Calculated properties

| Compound | Symmetry | Case | Functional | Volume [Å³ per atom] | measured |
|---|---|---|---|---|---|
| Cu3NiS2Se2 | Cmm2, #35 | - | HSE06 | 21 | - |
| Br8IRb2 | P-1, #2 | - | r2SCAN+rVV10 | 36 | - |
| defect chalcopyrite Ga2MnSe4 | - | - | r2SCAN+rVV10 | 25 | volume 24.76 Å³/atom (diffraction) |
| Al2BaNi3 | P6/mmm, #191 | - | r2SCAN | 17 | - |
| GeMgRb2S4 | I-42m, #121 | - | PBEsol+D3 | 24 | - |
| Al2Ru | I4/mmm, #139 | +1% uniaxial deformation along [001] | revTPSS | 14 | - |
| Ge3IrLa3 | C2/m, #12 | - | r2SCAN | 25 | - |
| La12Si5Sn | Immm, #71 | - | r2SCAN | 31 | - |
| SrAuO2 | R-3m | - | r2SCAN | 20 | - |
| Cs2Pd3Se4 | Fmmm | - | PBEsol | 28 | - |
| Ag2BaF6Ni | P21/c, #14 | - | r2SCAN+U | 15 | - |
| Ga2NiPt3Sc2 | P3m1, #156 | - | r2SCAN | 16 | - |
| Ba2CoNZn | P4/mmm, #123 | - | SevenNet-l3i5 (machine-learned potential) | 25 | - |
| BiRbS2 | R3m, #160 | - | WC | 28 | - |
| Br5FHfRb2 | I4mm, #107 | - | r2SCAN+D3(BJ) | 32 | - |
| Hf2Ni3PdAl2 | Pn-3m | - | r2SCAN | 14 | - |
| AuFe4Nb5 | P4/mmm, #123 | - | PBEsol | 15 | - |
| orthorhombic GeNi | Pnma, #62 | +1% uniaxial deformation along [001] | HSEsol | 13 | unstrained GeNi (Pnma): volume 13.40 Å³/atom (diffraction) |
| ordered ZrS0.25Te1.75 | P3m1, #156 | - | rVV10 | 31 | - |
| GeSi5 | I-4m2, #119 | - | rev-vdW-DF2 | 21 | - |
| CuHLi | P4/mmm, #123 | - | HSE06 | 10 | - |
| MnFe2Al3 | P4/mmm | - | WC | 12 | - |
| hexagonal InSc3 | P63/mmc, #194 | - | B3LYP | 24 | volume 23.13 Å³/atom (diffraction) |
| CuIn8Sc2 | P4/mmm, #123 | - | r2SCAN | 22 | - |